DFT results

With DFT (r2SCAN), we obtain for monoclinic Au2 Cr1 (C2/m, no. 12) an elastic constant (C11) of 198 GPa, an elastic constant (C12) of 119 GPa, an elastic constant (C13) of 99.9 GPa, an elastic constant (C22) of 166 GPa, an elastic constant (C23) of 127 GPa and an elastic constant (C33) of 154 GPa.
With r2SCAN+rVV10, we obtain for triclinic C20H14F2O3 (P-1, no. 2) a nearest neighbours (C–H) of 1.08 Å, a nearest neighbours (C–O) of 1.23 Å, a nearest neighbours (C–F) of 1.35 Å and a nearest neighbours (C–C) of 1.38 Å.
With DFT (r2SCAN), we obtain for tetragonal Ca2 Ga2 Sr1 (P4/mbm, no. 127) an interband ε2 (0.5 eV) of 44, an interband ε2 (0.75 eV) of 24, an interband ε2 (1 eV) of 21, an interband ε2 (1.25 eV) of 18, an interband ε2 (1.5 eV) of 19 and an interband ε2 (2 eV) of 21.
Calculations on Mg_{Cu} in monoclinic Cu1 Ga1 S1 Te1 (Cc, no. 9) (growth conditions most conducive to defect formation) with r2SCAN with HSE06 band edges (remark: further charges may be stable) yield a formation energy with Fermi level in mid gap of 0.90 eV.
With r2SCAN+rVV10, we obtain for monoclinic NbAs2(001)/cubic C(111), fit 4 a shortest distance across of 2.04 Å.
Calculations on tetragonal Al19 Au1 La5 (I4mm, no. 107) with DFT (r2SCAN) yield a states at the Fermi level per eV per atom of its element (La 5d) of 0.88, a states at the Fermi level per eV per atom of its element (La 4f) of 0.18, a states at the Fermi level per eV per atom of its element (Au 5d) of 0.052 and a states at the Fermi level per eV per atom of its element (Al 3p) of 0.23.
Experimentally, ScNbO4 (P2/c) has an optical gap of 4.8 eV (from a fit with excitons, not a Tauc plot, at room temperature, by diffuse reflectance, on a powder). Calculations on wolframite-type ScNbO4 (P2/c) with hybrid DFT (HSE06) yield a calculated least direct gap of 5.16 eV.
Calculations on Ca_{Y} (site 2 of 2) in tetragonal Pt12 Sc1 Y3 (P4/mmm, no. 123) (1-in-6 replacement) with vdW-DF2 (remark: doubtful: it includes the strain energy of another functional's geometry) yield a substitution energy of 1.2 eV.
With DFT (r2SCAN), we obtain for tetragonal Co1 Fe1 P2 Sc1 (I-4m2, no. 119) a field gradient Vzz (Sc) of -1.00 ×10²¹ V/m², a field gradient's asymmetry (Sc) of 0.00, a quadrupole coupling size (Sc) of 5.29 MHz, a highest NQR line (Sc) of 1.13 MHz, a field gradient Vzz (Fe) of -1.55 ×10²¹ V/m² and a field gradient's asymmetry (Fe) of 0.00.
Calculations on a B_{Ga}-V_{Ga} pair in gallium arsenide (GaAs) with hybrid DFT (HSE06) (remark: B_Ga–v_Ga can rearrange into a lower defect) yield a transition level above valence band (0/-1) of 0.27 eV, a transition level below conduction band (0/-1) of 1.08 eV, a transition level above valence band (-1/-2) of 0.46 eV, a transition level below conduction band (-1/-2) of 0.89 eV, a transition level above valence band (-2/-3) of 0.77 eV and a transition level below conduction band (-2/-3) of 0.58 eV.
When BaZrO3 (Pm-3m) is measured, the formation enthalpy is -1780 kJ/mol (298 K, Barin's thermochemical tables). Calculations on cubic barium zirconate with revPBE+D3 yield a formation energy of -3.3 eV/atom.
With DFT (r2SCAN), we obtain for ZrIrPt2 (P4/mmm) a reflectance (450 nm) of 60 %, a reflectance (550 nm) of 51 %, a reflectance (633 nm) of 51 % and a reflectance (650 nm) of 52 %.